Calculated properties

Cu2TlO2 (Imma, No. 74) by r2SCAN+U -> O 2p orbital occupancy per atom 5.1, VBM-referenced center of mass of the occupied O 2p partial DOS -3.76 eV
chromium silicon tritelluride (R-3, No. 148) by r2SCAN+rVV10 and PBEsol+U -> ν of the strongest IR band 364 cm⁻¹, maximum IR mode intensity 303 km/mol, total infrared absorption intensity 456 km/mol, maximum polar-mode LO frequency ω_LO 368 cm⁻¹
ThBa2Te4 (Pbam, No. 55), temperature: 300 by Boltzmann equation in r2SCAN+rVV10 -> r2SCAN BTE lattice thermal conductivity at 300 K, averaged over x, y and z 1.73 W/mK, r2SCAN BTE phonon thermal conductivity κ_ph in the direction of poorest heat conduction at 300 K 1.04 W/mK, anisotropy factor κ_lat(max)/κ_lat(min) at T = 300 K from the BTE with the r2SCAN meta-GGA 2.31, mean relative phonon linewidth at 300 K (BTE, r2SCAN) 1.70 %, ratio of coherence conductivity κ_c to total lattice thermal conductivity κ_L at 300 K (BTE with the r2SCAN functional) 7.09 %
Nb2LiO5 (Cmcm, No. 63) by DFT (r2SCAN) -> temperature coefficient of resistivity at 300 K 0.46 % per K, electrical resistivity at 77 K 5.5 μΩ-cm, 8 nm wire resistivity at 300 K along the best of three axes 33 μΩ-cm, current-weighted average electron MFP ⟨ℓ⟩ at 300 K 6.7 nm, Drude relaxation time at 300 K 18 fs, Wiedemann–Franz estimate of κ_e at T = 300 K 9.6 W/mK
C18H13Cl2NO3 (P-1, No. 2) by r2SCAN with spin–orbit coupling -> spin splitting of the valence band 0.00 meV, α (VB spin splitting) 0.00 eV Å, conduction-band spin splitting 0.00 meV, spin-splitting coefficient α_CB 0.00 eV Å
MnLi4Br6F (F-43m, No. 216) by hybrid DFT (HSE06) -> calculated spin-resolved band gap (one channel) 4.61 eV
NiMgGe2O6 (C2/c, No. 15), evaluated at temperature T = 300 K by r2SCAN+U -> κ_L 7.6 W/mK, isotopically pure lattice thermal conductivity 7.6 W/mK, lattice thermal conductivity of a polycrystal with 100 nm grains 4.7 W/mK, phononic thermal diffusivity 2.9 mm²/s, volumetric heat capacity at constant volume 2.58 MJ/(m³ K), heat-capacity-weighted anharmonic linewidth-to-frequency ratio in percent 1.7
YOI (R-3m) by r2SCAN+D3(BJ) -> unit-cell edge length a 3.904 Å, unit cell dimension c 32.03 Å, theoretical density 5.463 g cm⁻³, average nearest-neighbour interatomic distance 2.539 Å, mean nearest-neighbour (NN) distance of iodine for a coordination number of 3 3.128 Å
VHgAgO4 (C2, No. 5) by DFT (r2SCAN) (remark: has imaginary modes) -> electronic dielectric constant 5.05, optical refractive index 2.25, optical birefringence 0.130, below-bandgap Fresnel reflectance 0.147, clamped-ion polarisability 13.6 Å³ per formula unit, maximum polar-mode LO frequency ω_LO 889 cm⁻¹
AgPd4Sc (C2/m, No. 12) by DFT (r2SCAN) -> single-crystal elastic constant C11 211 GPa, single-crystal elastic constant C12 141 GPa, single-crystal elastic constant C13 99.0 GPa, single-crystal elastic constant C22 193 GPa, single-crystal elastic constant C23 128 GPa, single-crystal elastic constant C33 212 GPa
dinickel phosphide (I4/mcm, No. 140), under 8 GPa pressure by DFT (r2SCAN) -> minimum optical phonon frequency ω_min at the Γ point (imaginary modes negative) 28.43 cm⁻¹
ZnSrTeO5 (C2/c, No. 15) by DFT (r2SCAN) -> O 2p orbital occupancy per atom 5.2, VBM-referenced center of mass of the occupied O 2p partial DOS -2.25 eV
HfCa4N4 (P-1, No. 2) by DFT (r2SCAN) -> average Bader volume per Ca atom 13.6 Å^3, average Bader volume per Hf atom 13.6 Å^3, average Bader volume per N atom 20.7 Å^3
magnesium monoxide (P3m1, No. 156), +3.6% shear, axes [1-100] and [11-20] by HSE06+BSE -> n at 589 nm including e–h interaction 1.793; vs measured: unstrained MgO (Fm-3m): refractive index 1.7366 (at 589 nm, isotropic)
cerium disilicide (I4_1/amd, No. 141) by DFT-PBEsol -> theoretical density 5.661 g cm⁻³, average nearest-neighbour interatomic distance 2.590 Å, unit-cell edge length a 4.046 Å, unit cell dimension c 14.06 Å, mean Ce-site bond distance (CN = 12) 3.094 Å; vs measured: density 5.41 g/cm³, a = 4.19, c = 13.92 Å
Ta5Nb4Mo (P4/mmm) by DFT (r2SCAN) -> ε_2 at 0.5 eV excluding the intraband (Drude) term 41, ε_2 at 0.75 eV excluding the intraband (Drude) term 14, ε_2 at 1 eV excluding the intraband (Drude) term 10, ε_2 at 1.25 eV excluding the intraband (Drude) term 10, ε_2 at 1.5 eV excluding the intraband (Drude) term 11, ε_2 at 2 eV excluding the intraband (Drude) term 13
MgLiFrSe2 (I-4m2, No. 119) by r2SCAN+rVV10 -> E_hull 0.0 meV atom⁻¹, theoretical density 4.90 g cm⁻³, formation enthalpy with spin-orbit coupling -1.506 eV per atom
Pb2HfO6 (P-31m, No. 162) by DFT-PBEsol (remark: doubtful) -> average high-frequency dielectric constant 6.471, polarization-averaged long-wavelength refractive index 2.544
CuPdMg (P3m1, No. 156) by DFT (r2SCAN) -> calculated band gap 0.0 eV
ZrPd5Sb (P4/mmm) by DFT (r2SCAN) -> R(450 nm) 55 %, R(550 nm) 62 %, R(633 nm) 63 %, R(650 nm) 62 %
CaFe4B4 (P42/n) by DFT (r2SCAN) -> bulk modulus B 157 GPa
AlCuNiRh (Pmmm, No. 47) by PET-OMat-S (machine-learned potential) -> bulk modulus B 177 GPa
NiCoTi4 (F-43m, No. 216) by DFT (r2SCAN) -> elastic modulus (E) 128 GPa, Poisson coefficient 0.36, theoretical density 5.83 g cm⁻³, bulk modulus (K) 154 GPa, bulk/shear modulus ratio 3.29, longitudinal sound velocity 6.09 km/s
vysotskite (PdS) (P42/m), holes by r2SCAN with spin–orbit coupling (remark: The undoped crystal's own electrons and holes change the coefficient by 10 μV/K or more up to 10¹⁹ per cm³ at 300 K, up to 10²⁰ at 600 K and up to 10²¹ at 900 K, and the second set's often at heavier doping and lower temperature too. Those values, of which some even have their sign reversed, hang on the gap, and on giving electrons and holes the same relaxation time. r2SCAN usually makes a gap too narrow. HSE06 gives these bands a gap of 0.87 eV) -> Seebeck coefficient (1e+18 cm⁻³ doping, 600 K) -102 μV/K, Seebeck coefficient (1e+19 cm⁻³ doping, 600 K) -74 μV/K, Seebeck coefficient (1e+20 cm⁻³ doping, 600 K) 206 μV/K, Seebeck coefficient (1e+21 cm⁻³ doping, 600 K) 190 μV/K
kesterite CZGeS (I-4, No. 82), biaxial ε_∥ = +1%, (100) plane by hybrid DFT (HSE06) -> minimum optical phonon frequency ω_min at the Γ point (imaginary modes negative) 77.18 cm⁻¹
Co6Sr7O19 (P2/c, No. 13) by hybrid DFT (HSE06) -> calculated direct band gap 2.31 eV
SrZnF4(001)/strontium titanate (100) junction by r2SCAN+rVV10 -> work of separation per unit area 1.35 J m⁻², smallest cross-interface atomic separation 2.02 Å, interface dipole potential 0.375 eV
La2WC2 (P42/mnm) by DFT (r2SCAN) -> mean atomic volume 18 Å³/atom
Pd4ScCa3 (Pmmm, No. 47), spin-orbit: if heavy by phonons alone in r2SCAN, at 300 K -> phonon-limited electrical resistivity at 300 K (r2SCAN, including any spin-orbit correction) 10.15 μΩ-cm, electron mean free path λ at 300 K (r2SCAN, with any SOC correction) 19.3 nm
sodium chloride (100)/rubidium fluoride (100) junction by r2SCAN+rVV10 with HSE06 band edges -> valence band discontinuity ΔE_v (positive if higher in NaCl) 1.43 eV, conduction band discontinuity ΔE_c (positive if higher in NaCl) 0.378 eV
WRu2Ir (Amm2) by DFT (r2SCAN) -> average Bader volume per W atom 12.7 Å^3, average Bader volume per Ru atom 14.0 Å^3, average Bader volume per Ir atom 16.0 Å^3
CaRu2Sb3 (Cmcm) by DFT (r2SCAN) -> real part ε_1 of the complex permittivity for 633 nm light 8.0, optical dielectric constant (imaginary part, 633 nm) 17